{"compound": "lanthanum silver aluminum germanide (LaAgAl₄Ge₂)", "space_group": "R3̄m", "method": "r2SCAN meta-GGA", "E_hull [meV per atom]": 0.0, "atomization energy per atom [eV per atom]": 3.97, "N(EF) [per eV per atom]": 0.20, "unenhanced Sommerfeld coefficient γ [mJ/(mol K²)]": 3.84, "D_calc [g/cm3]": 4.96}
{"compound": "intermetallic FeRh₁₅Ir₄", "space_group": "P4/mmm", "method": "r2SCAN meta-GGA", "E_hull [meV per atom]": 18, "atomization energy per atom [eV per atom]": 5.77, "N(EF) [per eV per atom]": 1.05, "unenhanced Sommerfeld coefficient γ [mJ/(mol K²)]": 49.4, "D_calc [g/cm3]": 14.29, "energy of formation including the spin-orbit interaction [eV per atom]": -0.035}
{"compound": "intermetallic ScZnAl", "space_group": "P6̄m2", "method": "r2SCAN meta-GGA", "E_hull [meV per atom]": 0.0, "atomization energy per atom [eV per atom]": 3.52, "N(EF) [per eV per atom]": 0.62, "unenhanced Sommerfeld coefficient γ [mJ/(mol K²)]": 4.35, "D_calc [g/cm3]": 4.30}
{"compound": "intermetallic V₆RhAu", "space_group": "Pm3̄", "method": "r2SCAN meta-GGA", "E_hull [meV per atom]": 24, "atomization energy per atom [eV per atom]": 4.83, "N(EF) [per eV per atom]": 1.05, "unenhanced Sommerfeld coefficient γ [mJ/(mol K²)]": 19.76, "D_calc [g/cm3]": 9.06, "energy of formation including the spin-orbit interaction [eV per atom]": -0.239}
{"compound": "intermetallic Co₂Pt₄AuCu", "space_group": "P4mm", "system": "under biaxial strain of -1.5% in the (110) plane", "method": "PBEsol+DMFT", "electronic specific-heat coefficient γ [mJ/(mol K²)]": 106.88}
{"compound": "niobium iron ruthenium boride (Nb₅FeRu₁₀B₄)", "space_group": "P4/m", "method": "r2SCAN meta-GGA", "E_hull [meV per atom]": 0.0, "atomization energy per atom [eV per atom]": 6.71, "N(EF) [per eV per atom]": 0.31, "unenhanced Sommerfeld coefficient γ [mJ/(mol K²)]": 14.8, "D_calc [g/cm3]": 10.06}
{"compound": "Ti₂AlC MAX phase", "experiment": "band gap = 0 eV (MAX phase, a metal, no gap), Sommerfeld coefficient = 4.6 mJ/(mol K²) (MAX phase, low-temperature heat capacity)", "method": "r²SCAN+DMFT at 600 K with a fixed double counting, paramagnetic", "DMFT spectral gap in the paramagnetic state [eV]": 0.0, "DFT+DMFT mass enhancement factor": 1.11, "Sommerfeld parameter γ per f.u. in dynamical mean-field theory (DMFT) [mJ/(mol K²)]": 3.1, "largest DMFT instantaneous on-site magnetic moment (z component) [μ_B]": 1.54, "largest long-lived local moment along one axis in paramagnetic DMFT [μ_B]": 0.07}
{"compound": "SrMgZnGe2", "space_group": "I-4m2", "method": "r2SCAN meta-GGA", "E_hull [meV per atom]": 16, "atomization energy per atom [eV per atom]": 3.02, "N(EF) [per eV per atom]": 0.23, "unenhanced Sommerfeld coefficient γ [mJ/(mol K²)]": 2.70, "D_calc [g/cm3]": 4.94}
{"compound": "intermetallic Ni₄Au₂Ag₃", "space_group": "C2/m", "method": "PBEsol+DMFT", "electronic specific-heat coefficient γ [mJ/(mol K²)]": 50.418}
{"compound": "Ti₂Mn₂Ir₂GaGe", "space_group": "P4̄m2", "method": "r2SCAN meta-GGA", "E_hull [meV per atom]": 120, "atomization energy per atom [eV per atom]": 5.16, "N(EF) [per eV per atom]": 0.68, "unenhanced Sommerfeld coefficient γ [mJ/(mol K²)]": 12.80, "D_calc [g/cm3]": 10.58, "energy of formation including the spin-orbit interaction [eV per atom]": -0.551}
{"compound": "LaNi₂GeP", "space_group": "I4mm", "method": "r2SCAN meta-GGA", "E_hull [meV per atom]": 30, "atomization energy per atom [eV per atom]": 4.99, "N(EF) [per eV per atom]": 0.48, "unenhanced Sommerfeld coefficient γ [mJ/(mol K²)]": 5.70, "D_calc [g/cm3]": 7.32}
{"compound": "pyrite-type RuTe₂", "system": "under 3 GPa pressure", "experiment": "RuTe2 (Pa-3) at ambient pressure: heat capacity = 72.42 J/(mol K) (powder, 298.15 K, adiabatic calorimetry), standard entropy = 94.95 J/(mol K) (powder, 298.15 K, adiabatic calorimetry)", "method": "r2SCAN meta-GGA", "softest optical mode frequency at q = 0 (negative if unstable) [cm⁻¹]": 106.7, "coefficient of linear expansion at 300 K averaged over the three principal axes [ppm/°C]": 6.605, "Grüneisen constant γ at 300 K": 1.495, "Cp (300 K) [J/(mol K)]": 71.19, "entropy (298.15 K) [J/(mol K)]": 95.22}
{"compound": "Sr2LaSi6", "space_group": "P6/mmm", "method": "r2SCAN meta-GGA", "E_hull [meV per atom]": 62, "atomization energy per atom [eV per atom]": 4.41, "N(EF) [per eV per atom]": 0.53, "unenhanced Sommerfeld coefficient γ [mJ/(mol K²)]": 11.25, "D_calc [g/cm3]": 3.98}
{"compound": "CrNi4", "space_group": "I4/m", "method": "PBEsol+DMFT", "remark": "doubtful: the result may owe much to the strain of another method's geometry", "electronic specific-heat coefficient γ [mJ/(mol K²)]": 26.625}
{"compound": "strontium chromium sulfide (Sr₃Cr₂S₈)", "space_group": "R3̄m", "method": "PBEsol+DMFT", "electronic specific-heat coefficient γ [mJ/(mol K²)]": 43.86}
{"compound": "hexagonal FeGe", "space_group": "P6/mmm", "experiment": "FeGe (P213): Sommerfeld coefficient = 10.6 mJ/(mol K²) (at low temperatures, from the heat capacity, on single crystals)", "method": "PBEsol+DMFT", "electronic specific-heat coefficient γ [mJ/(mol K²)]": 51.42}
{"compound": "AcPt2Pb", "space_group": "Pmma", "method": "r2SCAN meta-GGA", "E_hull [meV per atom]": 0.0, "atomization energy per atom [eV per atom]": 5.32, "N(EF) [per eV per atom]": 0.35, "unenhanced Sommerfeld coefficient γ [mJ/(mol K²)]": 3.28, "D_calc [g/cm3]": 13.89, "energy of formation including the spin-orbit interaction [eV per atom]": -0.855}
{"compound": "Sr5Co", "space_group": "Pnma", "method": "r2SCAN meta-GGA", "E_hull [meV per atom]": 180, "atomization energy per atom [eV per atom]": 2.10, "N(EF) [per eV per atom]": 0.77, "unenhanced Sommerfeld coefficient γ [mJ/(mol K²)]": 10.86, "D_calc [g/cm3]": 2.94}
{"compound": "AlB2-type ScB₂", "experiment": "Sommerfeld coefficient = 2.199 mJ/(mol K²), density = 3.665 g/cm³ (AlB2 type, calculated from lattice constants, X-ray)", "method": "r2SCAN meta-GGA", "E_hull [meV per atom]": 0.0, "atomization energy per atom [eV per atom]": 6.37, "N(EF) [per eV per atom]": 0.28, "unenhanced Sommerfeld coefficient γ [mJ/(mol K²)]": 2.01, "D_calc [g/cm3]": 3.67}
{"compound": "intermetallic W₄MoCr", "space_group": "P4/mmm", "method": "r2SCAN meta-GGA", "E_hull [meV per atom]": 86, "atomization energy per atom [eV per atom]": 6.75, "N(EF) [per eV per atom]": 0.50, "unenhanced Sommerfeld coefficient γ [mJ/(mol K²)]": 7.02, "D_calc [g/cm3]": 16.13, "energy of formation including the spin-orbit interaction [eV per atom]": 0.089}
{"compound": "intermetallic Pd₁₃Ag₃", "space_group": "Amm2", "method": "r2SCAN meta-GGA", "E_hull [meV per atom]": 15, "atomization energy per atom [eV per atom]": 3.88, "N(EF) [per eV per atom]": 1.21, "unenhanced Sommerfeld coefficient γ [mJ/(mol K²)]": 45.4, "D_calc [g/cm3]": 11.55}
{"compound": "InAl2TiO6", "space_group": "R32", "method": "PET-MAD, harmonic, at constant volume, on a structure that the potential relaxed and DFT didn't", "constant-volume heat capacity CV at 298 K (MLIP, harmonic approximation) [J/(mol K)]": 177}
{"compound": "intermetallic ZnRh₂In", "space_group": "Fm3̄m", "system": "using the FeRh₂In cell parameters", "method": "PBEsol+DMFT", "electronic specific-heat coefficient γ [mJ/(mol K²)]": 3.580}
{"compound": "cerium samarium nitride (CeSm₃N₄)", "space_group": "Cmmm", "method": "r2SCAN meta-GGA", "N(EF) [per eV per atom]": 0.47, "unenhanced Sommerfeld coefficient γ [mJ/(mol K²)]": 8.88, "D_calc [g/cm3]": 8.33, "M_tot (excl. Sm 4f) [μB per formula unit]": 0.00}